According to r2SCAN meta-GGA, TiNb3Mo4 (Pmmm) has a K_0 of 212 GPa.
At the r²SCAN+U level, Fe(SeO3)F (P21/c) shows a K_0 of 71 GPa.
According to r2SCAN meta-GGA, Mn2VB4 (Immm) has a K_0 of 256 GPa.
According to r2SCAN meta-GGA, CaMn3Al9 (C2/m) has a K_0 of 83 GPa.
At the DFT-LDA level, ScAg2Ge (P4/mmm) shows a K_0 of 109 GPa.
According to r2SCAN meta-GGA, MgCN2 (P63/mmc) has a K_0 of 106 GPa.
According to r²SCAN+rVV10, MnZnTe2 (R3m) has a K_0 of 47 GPa.
According to r2SCAN meta-GGA, PtYB4 (I4/mmm) has a K_0 of 207 GPa.
At the r2SCAN meta-GGA level, VGdO4 (I4_1/amd) shows a K_0 of 134 GPa. In experiments on VGdO4 (I41/amd), the bulk modulus is 114.6 GPa (powder, ultrasonic measurements).
According to r2SCAN meta-GGA, AlCuPt3Ba4Si3 (R3) has a K_0 of 67 GPa.
At the r²SCAN+U level, MoO2Te (P-1) shows a K_0 of 121 GPa.
According to HSE12s, CuY2La (P4mm) has a K_0 of 43 GPa.
According to r2SCAN meta-GGA, Fe2Rh3Al (Cmmm) has a K_0 of 213 GPa.
According to PET-MAD-S 1.6 (machine-learned potential), GaHgAsS (R3m) has a K_0 of 59 GPa.
At the DFT (PBEsol) level, InPtLa (P-62m) shows a K_0 of 99 GPa.
At the r²SCAN+U level, RbFe3Se2O14H6 (R-3m) shows a K_0 of 50 GPa.
At the r2SCAN meta-GGA level, Zn3AuZr4 (Pmm2) shows a K_0 of 118 GPa.
At the PET-OMat-S (machine-learned potential) level, Ga3CoLa (I4mm) shows a K_0 of 76 GPa.
According to DFT (PBEsol), Rb2PoCl6 (I4/m) has a K_0 of 10 GPa.
At the r2SCAN meta-GGA level, Fe3Mn (I4/mmm) shows a K_0 of 145 GPa.
At the r2SCAN meta-GGA level, Ga3Zr5Sc (P6_3/mcm) shows a K_0 of 106 GPa.
According to DFT (PBEsol), Al6CuRu (Fm-3m) has a K_0 of 128 GPa.
At the DFT (PBEsol) level, ScY3O (Pm-3m) shows a K_0 of 72 GPa.
According to r²SCAN+D4, chalcopyrite AlCuS2 has a K_0 of 91 GPa. In the lab, AlCuS2 (I-42d) shows a bulk modulus of 99 GPa (chalcopyrite).